Simulation summary

monoclinic 2,4,6-trichloro-1,3,5-triazine [C2/c] by r²SCAN+D4 → calculated band gap 4.10 eV
rock-salt AgCl [Fm-3m], started as P21/m by GGA-PBEsol → bulk modulus K 57 GPa [experimental value: bulk modulus 44.1 GPa]
orthorhombic ZrHfO3Te [Pmm2], atomically thin sheet, thickness 1 layer by PET-OMat-S+D3(BJ) (machine-learned potential) → cleavage energy E_cl 0.46 J/m2
monoclinic Zn4Pb7BaS12 [Pm] by GGA-PBEsol → formation enthalpy -0.77 eV/atom
trigonal Ga3Ag2 [P-3m1] by r²SCAN → formation enthalpy 0.12 eV/atom
tetragonal Bi4Cd3Mg3 [P-4m2] by r²SCAN → density 6.44 g/cm^3, energy above the convex hull of competing phases 26 meV atom⁻¹, atomization energy per atom 1.88 eV/atom, N(E_F) 0.01 per eV per atom
tetragonal manganese difluoride [P42/nmc] by r²SCAN+U → formation enthalpy -2.93 eV/atom [experimental value: MnF2 (P42/mnm): formation enthalpy -189 kcal/mol (298 K)]
tetragonal lithium zinc thiophosphate [I-4] by r²SCAN → cell volume per atom 21.4 Å³ per atom [experimental value: volume 20.96 Å³/atom (diffraction)]
alpha-molybdic oxide [Pnma], compare: structure by RPBE → V_0 (RPBE) 16.78 Å³ per atom, RPBE enthalpy of formation ΔH_f at 0 K -1.809 eV/atom [experimental value: volume 12.69 Å³/atom (diffraction), formation enthalpy -745.3 kJ/mol (298 K, Kubaschewski thermochemical tables)]
hexagonal NiMgP [P63/mmc] by r²SCAN → net magnetic moment μ 0.00 Bohr magnetons per atom
tetragonal SnRuSr2O6 [I4/m] by SevenNet-0 (machine-learned potential) → lowest ω_opt(Γ) (< 0 if imaginary) -81.14 1/cm
hexagonal V2Sr5P2O6 [P63/mmc] by r²SCAN+U → calculated band gap 0.25 eV
ZrTiCo2As2 [P-4m2] by r²SCAN → calculated band gap 1.25 eV
NaNCO [R3m] by GGA-PBEsol → cell volume per atom 14.3 Å³ per atom [experimental value: volume 13.93 Å³/atom (diffraction)]
rhombohedral TaSTe [R3m], atomically thin sheet, 5L by LDA → cleavage energy E_cl 0.28 J/m2
monoclinic Al6NbTi [C2/m], substitutional Ga impurity at the Al site (next to 8 Al, 1 Nb and 3 Ti), site fraction 1/18 by GGA-PBE → density of states within about 0.4 eV of the Fermi energy 0.317 states/eV per atom
Li2CrCl2F2 [Fdd2] by r²SCAN+U → density 2.62 g/cm^3
vacancy-ordered double perovskite Rb2PdCl6 [Fm-3m] by r²SCAN+rVV10 → formation enthalpy -1.50 eV/atom
Sr4As2O [I4/mmm] by r²SCAN, of the electrons alone, at long wavelengths → n_max − n_min 0.090, n 2.590
tetragonal Al7Pd2Re11 [P4/mmm] by GGA-PBE → density 14.01 g/cm^3, energy above the convex hull of competing phases 41 meV atom⁻¹, atomization energy per atom 6.21 eV/atom, N(E_F) 0.48 per eV per atom
face-centered cubic palladium by LDA → density of states within about 0.2 eV of the Fermi energy 2.041 states/eV per atom, ⟨v_F⟩ 3.032 10⁵ m/s, direction-averaged Drude plasma frequency 7.688 eV, product of resistivity and electron mean free path, averaged over directions 3.989 10⁻¹⁶ Ω m² [experimental value: plasma energy 5.67 eV (from infrared Drude fit, optical)]
trigonal AlCuAg2 [P3m1] by PET-OMat-S (machine-learned potential) → lowest ω_opt(Γ) (< 0 if imaginary) 45.80 1/cm
hexagonal SiGe [P-6m2] by GGA-PBE → hole effective mass (harmonic mean over directions) 0.152 mₑ
orthorhombic ZnRu2B [Amm2] by r²SCAN with the coupling to phonons → γ (r2SCAN) 5.07 mJ/(mol K²)